DFT results

compound & space group & system & method & remark & average volume per atom [A^3/atom] & experimental value \\
\hline
Ti$_{2}$Ni$_{2}$Pd & C2/m, No. 12 & - & r2SCAN & doubtful: it relaxed to a cell whose proportions differ from the given one's by over 8% & 13.5 & - \\
Ti4Al & Imma & - & PBEsol & - & 16.1 & - \\
In$_{2}$NbVO$_{8}$ & Amm2, No. 38 & 1 + 1 superlattice & r2SCAN & - & 14.2 & - \\
NiB4 & R-3m & -2% biaxial strain in the (0001) plane & MACE-MPA-0 (machine-learned potential) & - & 7.2 & - \\
YMnAsO6 & P312 & - & r2SCAN & - & 11.2 & - \\
PtAu2In6 & Immm & - & r2SCAN & - & 22.9 & - \\
IrSn & Cmcm, No. 63 & - & HISS & - & 19.0 & IrSn (P63/mmc): volume 19.05 Å³/atom (diffraction) \\
Sc$_{5}$Zn$_{2}$Bi & I4/mcm, No. 140 & - & r2SCAN & - & 21.7 & - \\
CsKRbAu$_{3}$As$_{2}$ & R3m, No. 160 & 1 + 1 superlattice & HSE06 & - & 30.9 & - \\
AgBC$_{4}$PN$_{3}$ & R3m, No. 160 & +1.2% uniaxial strain along [11-20] & r2SCAN & - & 20.3 & - \\
chalcopyrite CuGaSe2 & I-42d & -0.8% uniaxial strain along [100] & r2SCAN & - & 21.8 & unstrained CuGaSe2 (I-42d): volume 21.76 Å³/atom (293 K, diffraction) \\